α-GeTe (space group R3m, no. 160), +1.5% biaxial strain parallel to (0001), zero out-of-plane strain | r²SCAN | mean NN distance: 2.837 angstrom | shortest bond length from Ge to its first coordination sphere: 2.837 angstrom | maximum distance from Ge to its first-shell neighbors: 3.328 angstrom
cubic Pd3Ir (space group Pm-3m, no. 221) | GGA-PBEsol | K0: 249 GPa
cubic RuSc (space group Pm-3m, no. 221), fixed TiRu cell | GGA-PBEsol | K0: 246 GPa
SrHg3 (space group P63/mmc) | GGA-PBEsol | logarithmically averaged phonon energy ħω_log: 3.2 meV | London penetration depth λL in the clean limit: 53 nm | superconducting coherence length in the clean limit: 199 nm | Fermi-surface variation of the superconducting energy gap Δ: 31 % | λ × mean-squared phonon energy: 31 meV²
tetragonal Cu2CsSe2 (space group I4/m, no. 87) | r²SCAN | cell volume per atom: 26.0 Å3/atom
orthorhombic GaPtDy (space group Pnma, no. 62) | r²SCAN (remark: 4f moments left out) | net magnetization: 0.00 μB/atom
rhombohedral BiI3 | HSE06+D3 | cell volume per atom: 40.3 Å3/atom [experiment: volume 42.23 Å³/atom (diffraction)]
hexagonal Bi3HgZr5 (space group P63/mcm, no. 193) | r²SCAN | cell volume per atom: 23.0 Å3/atom
rocksalt SnP (space group Fm-3m, no. 225) | r²SCAN | cell volume per atom: 21.4 Å3/atom
RbSO2F (space group P21/m) | HSE | calculated smallest valence-to-conduction band separation at the same k-point: 5.73 eV
tetragonal PbPd2Tm2 (space group P4/mbm, no. 127) | r²SCAN | formation energy from the elements: -0.92 eV/atom
cubic AlCuRh (space group F-43m, no. 216) | SevenNet-0 (machine-learned potential) | C11: 143.4 GPa | C12: 150.5 GPa | C44: -11.71 GPa
cubic PtLi2Ge (space group F-43m, no. 216) | r2SCAN+rVV10 | net magnetization: 0.00 μB/atom
hexagonal MoTiN2 (space group P-6m2, no. 187), fixed HfMoN2 cell | r²SCAN (remark: doubtful) | basal-plane ρe-ph at 300 K: 194.5 μΩ-cm | c-axis electron-phonon resistivity at 300 K: 266.7 μΩ-cm | λep: 2.076 | mean free path le of conduction electrons at 300 K: 0.780 nm
monoclinic V2O4H (space group P21/m, no. 11) | r2SCAN+U | net magnetization: 0.43 μB/atom
Li6Ni13Si6O32 (space group C2/m) | r²SCAN | theoretical density: 4.86 g/cm³ | formation energy with respect to competing phases: 53 meV/atom | cohesive energy: 5.20 eV/atom | N(EF): 0.30 per eV per atom
monoclinic CH3PBr2 (space group Cm, no. 8) | r2SCAN+D4 | net magnetization: 0.00 μB/atom
ZnMnSe2 (space group I-42d) | r2SCAN+rVV10 | maximum local magnetic moment: 4.23 μB | μ_0M_s: 0.00 T | energy by which FM order is favored over the best competing order: -88 meV per magnetic atom
hcp Zn, under 20 GPa | MACE-MPA-0 (machine-learned potential) | cell volume per atom: 12.3 Å3/atom [experiment: Zn (P63/mmc) at ambient pressure: volume 15.21 Å³/atom (diffraction)]
cubic PbHgLi2 (space group Fm-3m, no. 225) | GGA-PBEsol | logarithmically averaged phonon energy ħω_log: 6.6 meV | London penetration depth λL in the clean limit: 33 nm | superconducting coherence length in the clean limit: 336 nm | Fermi-surface variation of the superconducting energy gap Δ: 31 % | λ × mean-squared phonon energy: 154 meV²
hexagonal Cu5Ca (space group P6/mmm, no. 191) | r²SCAN | electronic density of states near the Fermi level (within about 0.2 eV): 0.401 states/eV per atom
Pt8B7 (space group Cm) | GGA-PBE | theoretical density: 13.03 g/cm³ | formation energy with respect to competing phases: 49 meV/atom | cohesive energy: 6.03 eV/atom | N(EF): 0.15 per eV per atom
trigonal Cd4Mg2S5Se (space group P3m1, no. 156), In_Mg (next to 1 S and 3 Se), 1 of 6 replaced | MACE-MPA-0 (machine-learned potential) | ΔE_sub: 1.81 eV
periclase (MgO), under 3 GPa | PET-OMAD-S (machine-learned potential) (remark: without LO-TO splitting) | maximum zone-center phonon frequency (no LO-TO splitting): 414 cm-1 [experiment: MgO (rocksalt, Fm-3m) at ambient pressure: highest zone-centre phonon 396.5 cm⁻¹ (single crystal, 295 K, infrared reflectance)]
Na2Te (space group Fm-3m), at 4 GPa | r2SCAN+D3(BJ) | conduction-band effective mass: 0.24 mₑ
C in 4 nm of Ga17In19N36 | HSE06 with charge correction, with the valence edge from PBE+U shifted to HSE06 | level position in the gap, Et − E_VBM: 0.9032 eV
monoclinic U3P3S (space group C2, no. 5) | r²SCAN | calculated bandgap energy: 0.00 eV
orthorhombic CrCu4NaF12 (space group Cmmm, no. 65) | PBE+U | formation energy from the elements: -2.20 eV/atom
cubic LaCs3Cl6 (space group Fm-3m, no. 225) | r2SCAN+rVV10 | net magnetization: 0.00 μB/atom
rhombohedral CrFe2O3F3 (space group R-3, no. 148) | r2SCAN+U | theoretical density: 4.27 g/cm³
antifluorite K2Te | GGA-PBEsol | K0: 14 GPa
hexagonal Sn2In2YbBa (space group P-6m2, no. 187) | r²SCAN | cell volume per atom: 31.5 Å3/atom